Computed values

* BaPdSe2O6 [C2/c]: hybrid DFT (HSE06) a-axis length 8.466 Å, cell parameter along the b axis 5.223 Å, lattice constant c 15.92 Å, mass per unit volume 4.699 g/cm³, mean nearest-neighbour distance 1.832 Å, conventional unit cell angle β 92.37 deg; vs experiment: a = 8.083, b = 5.221, c = 16.004 Å (single crystal, 293 K, single-crystal X-ray diffraction, on the paper's own axes)
* cubic Na2S: RPBE a-axis length 6.676 Å; vs experiment: a = 6.539 Å (antifluorite)
* InIrF6 [R-3m]: DFT-PBEsol (remark: doubtful) a-axis length 9.576 Å, lattice constant c 5.932 Å
* RbAuO [I4/mmm]: hybrid DFT (HSE06) a-axis length 10.04 Å, lattice constant c 5.882 Å, mass per unit volume 6.683 g/cm³, mean nearest-neighbour distance 2.314 Å, Rb–neighbour distance averaged over the 4 closest atoms 2.922 Å
* Pb3CdSe4 [I4/mmm], at 2 GPa: DFT (r2SCAN) a-axis length 6.029 Å, lattice constant c 11.89 Å, mass per unit volume 8.070 g/cm³, mean nearest-neighbour distance 2.905 Å, shortest Pb–X distance (X in the first shell) 2.972 Å, largest Pb–ligand distance in the first coordination shell 3.165 Å
* Ti2CdC [Cm]: DFT-PBEsol a-axis length 5.307 Å, cell parameter along the b axis 3.063 Å, lattice constant c 7.384 Å, mass per unit volume 6.273 g/cm³, mean nearest-neighbour distance 2.325 Å, Cd–neighbour distance averaged over the 12 closest atoms 3.050 Å
* geikielite (TiMgO3), point defect Sn_Mg, 1 in 8: hybrid DFT (HSE06) a-axis length 5.096 Å, lattice constant c 14.04 Å, average of the 6 shortest interatomic distances from the doping site 2.322 Å, relative change in volume per atom 3.419 %
* SnBr2 [C2/m], at 4 GPa: r²SCAN+rVV10 a-axis length 12.32 Å, cell parameter along the b axis 4.200 Å, lattice constant c 9.580 Å, mass per unit volume 5.600 g/cm³, mean nearest-neighbour distance 2.848 Å, shortest Sn–X distance (X in the first shell) 2.791 Å; vs experiment: SnBr2 (Pnma) at ambient pressure: density = 4.923 g/cm³
* SnMoS2Se2 [C2/m]: r²SCAN+rVV10 a-axis length 13.20 Å, cell parameter along the b axis 3.504 Å, lattice constant c 6.598 Å, mass per unit volume 5.320 g/cm³, mean nearest-neighbour distance 2.506 Å, conventional unit cell angle β 116.7 deg
* CH4N2Se [Pmc2_1], at 2 GPa: HSE06+D3 a-axis length 8.415 Å, mass per unit volume 2.465 g/cm³, mean nearest-neighbour distance 1.159 Å, shortest Se–X distance (X in the first shell) 1.858 Å, largest Se–ligand distance in the first coordination shell 1.861 Å, ΔV/V -13.88 %
* SnZnSb2 [I-42d]: hybrid DFT (HSE06) a-axis length 6.325 Å, lattice constant c 12.68 Å, mass per unit volume 5.599 g/cm³, mean nearest-neighbour distance 2.703 Å, shortest Sn–X distance (X in the first shell) 2.825 Å, largest Sn–ligand distance in the first coordination shell 2.825 Å; vs experiment: a = 6.28, c = 12.56 Å (chalcopyrite), density = 5.752 g/cm³ (chalcopyrite, X-ray)
* Zn2KRbSb2 [P-3m1]: DFT-PBEsol a-axis length 4.512 Å, lattice constant c 10.77 Å, mass per unit volume 4.362 g/cm³, mean nearest-neighbour distance 2.983 Å
* Al8CoFeMn2 [I4/mmm]: DFT-PBEsol a-axis length 4.247 Å, lattice constant c 16.98 Å, mass per unit volume 4.777 g/cm³, mean nearest-neighbour distance 2.489 Å
* WNb2TaS8 [Pmm2], point defect As_S (next to 1 Nb and 2 Ta), 1 in 16: r²SCAN+rVV10 a-axis length 3.304 Å, cell parameter along the b axis 12.36 Å, lattice constant c 5.719 Å, average of the 3 shortest interatomic distances from the doping site 2.585 Å, relative change in volume per atom 0.665 %
* 3R-WS2 [R3m], at 1.5 GPa: rev-vdW-DF2 a-axis length 3.163 Å, lattice constant c 18.11 Å, mass per unit volume 7.874 g/cm³, mean nearest-neighbour distance 2.412 Å, shortest W–X distance (X in the first shell) 2.412 Å, largest W–ligand distance in the first coordination shell 2.413 Å; vs experiment: WS2 (3R, R3m) at ambient pressure: a = 3.162, c = 18.5 Å, density = 7.73 g/cm³
* Hg2Pt [P4/mmm]: vdW-DF-cx a-axis length 4.733 Å, lattice constant c 2.944 Å; vs experiment: a = 4.68, c = 2.91 Å
* In3Sn5 [Pmmm]: DFT (r2SCAN) a-axis length 4.544 Å, cell parameter along the b axis 4.554 Å, lattice constant c 10.43 Å, mass per unit volume 7.218 g/cm³, mean nearest-neighbour distance 3.216 Å
* AgS2 [Cc]: DFT (r2SCAN) a-axis length 6.386 Å, cell parameter along the b axis 11.12 Å, lattice constant c 7.863 Å
* zinc blende HgSe, point defect Ge_Hg, 1 in 16: DFT (r2SCAN) a-axis length 6.191 Å, average of the 4 shortest interatomic distances from the doping site 2.673 Å, relative change in volume per atom 0.364 %
* Sn3Ge5 [P-4m2], +0.75% biaxial strain in the (110) plane: DFT (r2SCAN) a-axis length 4.256 Å, lattice constant c 12.15 Å, mass per unit volume 5.425 g/cm³, mean nearest-neighbour distance 2.601 Å, shortest Ge–X distance (X in the first shell) 2.531 Å, largest Ge–ligand distance in the first coordination shell 2.646 Å
* CuLuSi [P6_3mc], +2% biaxial strain in the (0001) plane: DFT (r2SCAN) a-axis length 4.193 Å, lattice constant c 6.832 Å, mass per unit volume 8.514 g/cm³, mean nearest-neighbour distance 2.579 Å, shortest Si–X distance (X in the first shell) 2.467 Å, largest Si–ligand distance in the first coordination shell 2.467 Å
* MgCd3O4 [Pmmm]: DFT-PBEsol a-axis length 3.236 Å, cell parameter along the b axis 4.616 Å, lattice constant c 6.561 Å, mass per unit volume 7.209 g/cm³, mean nearest-neighbour distance 2.252 Å, Cd–neighbour distance averaged over the 6 closest atoms 2.334 Å
* Pt2TiS2Se4 [P-3m1]: r²SCAN+D3(BJ) a-axis length 3.630 Å, lattice constant c 16.45 Å, mass per unit volume 7.236 g/cm³, mean nearest-neighbour distance 2.486 Å, shortest Pt–X distance (X in the first shell) 2.490 Å, largest Pt–ligand distance in the first coordination shell 2.496 Å
* cubic ZrO2 [Fm-3m]: vdW-DF3-opt2 a-axis length 5.089 Å; vs experiment: a = 5.1 Å (fluorite)